Within DFT-LDA, ZrO2 (P42/nmc) is found to have a cell volume per atom of 11 Å³/atom. As measured, it has a volume of 11.16 Å³/atom (diffraction).